Crystal & Symmetry & System & Functional & Remark & Result & experiment \\
\hline
HgLiFrS2 & No. 119 & - & HSE & - & theoretical minimum direct band gap 2.061 eV & - \\
RhPoAt & No. 12 & two-dimensional crystal, layer count 1 & N12-SX & - & theoretical minimum direct band gap 1.706 eV & - \\
GaSCl & No. 38 & +1.5% biaxial strain parallel to (001) & HSE06+D3 & - & theoretical minimum direct band gap 4.321 eV; hole eff. mass (directional harmonic avg.) 2.042 m_e; strain energy 1.782 meV atom⁻¹; average in-plane stress (tensile positive) 0.951 GPa & - \\
CdTiTeO6 & P312 & - & DD-RSH-CAM & - & theoretical minimum direct band gap 5.710 eV & - \\
HgBaPH & No. 129 & - & HSE & - & theoretical minimum direct band gap 0.280 eV; elastic stiffness coefficient c11 94.46 GPa; elastic stiffness coefficient c12 29.22 GPa; elastic stiffness coefficient c13 27.78 GPa; elastic stiffness coefficient c33 45.78 GPa; elastic stiffness coefficient c44 -67.29 GPa & - \\
Al6GaNAs6 & No. 8 & uniaxial [100] strain of -1.2% & HSE & - & theoretical minimum direct band gap 1.156 eV & - \\
Cd2Pb4I11Br & Pm & on the lattice of Sr2Pb4I11Br & MGGAC & - & theoretical minimum direct band gap 2.741 eV & - \\
C6Br6 & No. 14 & -1.5% biaxial strain parallel to (100) & HSE06+D3 & - & theoretical minimum direct band gap 3.675 eV; hole eff. mass (directional harmonic avg.) 2.181 m_e; strain energy 0.471 meV atom⁻¹; average in-plane stress (tensile positive) -0.183 GPa & - \\
TlAuBr4 & No. 12 & biaxially strained by -2.25% in the (010) plane, cell otherwise fixed & CAM-B3LYP & - & theoretical minimum direct band gap 4.165 eV & - \\
TiHgCu2SSe3 & No. 8 & - & DFT-LDA & doubtful: the gap is so narrow that the bands may be crossed or inverted & theoretical minimum direct band gap 0.272 eV & - \\
Ga2Al3P4As & Imm2 & +2.4% biaxial strain in the (010) plane & HISS & - & theoretical minimum direct band gap 2.422 eV & - \\
alpha-CF4 & C2/c & - & optB86b-vdW & - & theoretical minimum direct band gap 9.447 eV & - \\
ordered CuAlSe0.5S1.5 & No. 5 & - & optB88-vdW+U & - & theoretical minimum direct band gap 2.160 eV & - \\
Ca2PBr & R-3m & on the lattice of Ca2PI & HSE06@PBE & - & theoretical minimum direct band gap 2.564 eV & - \\
NiAs-type baria & No. 194 & - & r²SCANh & - & theoretical minimum direct band gap 3.672 eV & BaO (NaCl type, Fm-3m): smallest direct gap = 3.98 eV (single crystal, 2 K, direct gap at X point) \\
ZnCd2S2Te & No. 156 & uniaxial [1-100] strain of +0.75% & HSE & - & theoretical minimum direct band gap 0.530 eV & - \\
Mg3ZnPb2S4Se2 & P1 & -0.75% biaxial strain in the (001) plane & HSE & - & theoretical minimum direct band gap 2.696 eV; strain energy 0.489 meV atom⁻¹; average in-plane stress (tensile positive) -0.360 GPa & - \\
BiNa2Cs(10-10) surface & No. 164 & 9.7 Å thin film & HSE & - & theoretical minimum direct band gap 0.158 eV & - \\
V2SiN2S2(11-20) surface & No. 187 & 6.0 Å thin film & r²SCAN & doubtful: the gap is so narrow that the bands may be crossed or inverted & theoretical minimum direct band gap 0.118 eV & - \\
SnO2 (tin(IV) oxide) & No. 166 & - & rev-vdW-DF2 & - & theoretical minimum direct band gap 1.591 eV & SnO2 (P42/mnm): band gap = 3.6 eV (300 K, optical) \\
Si3As4 & No. 215 & - & r²SCAN & - & theoretical minimum direct band gap 0.769 eV & - \\
TiBa3O5 & No. 215 & - & MS2 & - & theoretical minimum direct band gap 2.503 eV & - \\
ordered Hg0.5Mg0.5Se0.5Te0.5 & No. 156 & - & r²SCAN & doubtful: the gap is so narrow that the bands may be crossed or inverted & theoretical minimum direct band gap 0.125 eV & - \\
Ga3In4P3As4 & No. 160 & - & HSE & - & theoretical minimum direct band gap 0.754 eV & - \\